Computed values

Calculations on RbNpS2 in R-3m with r2SCAN+rVV10 yield a Np-site μ<sub>spin</sub> magnitude (incl. SOC) of 3.53 μ_B and a net μ<sub>spin</sub> (SOC) of 3.88 μB per formula unit. Calculations on Bi3 In8 in C2/m with r2SCAN+rVV10 yield a DOS at E<sub>F</sub> of 0.47 per eV per atom. With r2SCAN, we obtain for the H3 Li2 Rh2 (001) surface in Cmmm a γ<sub>surf</sub> of 1.19 J/m^2. Calculations on As2 H1 O6 P1 in P2<sub>1</sub>/c with HSE06 yield a theoretical direct band gap of 5.72 eV and a theoretical band gap with SOC of 5.43 eV. With r2SCAN, we obtain for Zr<sub>3</sub>AlC<sub>2</sub> MAX phase a Re(ε) at 633 nm of 5.0 and an absorptive part ε<sub>2</sub> of the complex permittivity for 633 nm light of 16. With r2SCAN, we obtain for the Ta 4f core level of C3 N1 Ta4 in Pm-3m (reference: tantalum, in space group 229) a Fermi-level-referenced binding energy (BE) of 23.69 eV, a XPS chemical shift of 2.09 eV, a core-level binding energy shift due to initial-state effects of 2.07 eV and a final-state part of the XPS binding energy shift of 0.02 eV. Calculations on Y6RuS4 in Cmcm with r2SCAN yield an incompressibility of 84 GPa. Calculations on the Co<sub>2</sub>Si(100)/AgYTe<sub>2</sub>(001) interface with r2SCAN+rVV10 (remark: this method failed a lab check: work of separation) yield a work of separation per unit area of 2.02 J/m^2. With HSE06, we obtain for the Au 4f7/2 core level of Au1 Ge1 Sc1 in P6<sub>3</sub>mc a Fermi-level-referenced binding energy (BE) of 84.87 eV. With evGW@r2SCAN, we obtain for F1 I1 Te1 Zr1 in R3m (R3m ordered phase, 55% dissimilar pairs) a theoretical bandgap of 1.94 eV. With r2SCAN, we obtain for Ba2 Ca3 Rh2 in C2/m an elastic constant C<sub>44</sub> of 15.3 GPa, an elastic constant C<sub>55</sub> of 10.7 GPa, an elastic constant C<sub>66</sub> of 13.2 GPa, an elastic constant C<sub>15</sub> of 2.0 GPa, an elastic constant C<sub>25</sub> of -0.8 GPa and an elastic constant C<sub>35</sub> of 5.4 GPa. As measured, Cu2O (Pn-3m) has a surface ionisation energy of 5.78 eV ((111) face, 90 K, 6 eV laser photoemission). Calculations on the (111) surface of Cu2O in Fd-3m (ending in half a plane of Cu over O, from the bulk band edges) with r2SCAN yield a valence band maximum below the vacuum level of 4.75 eV.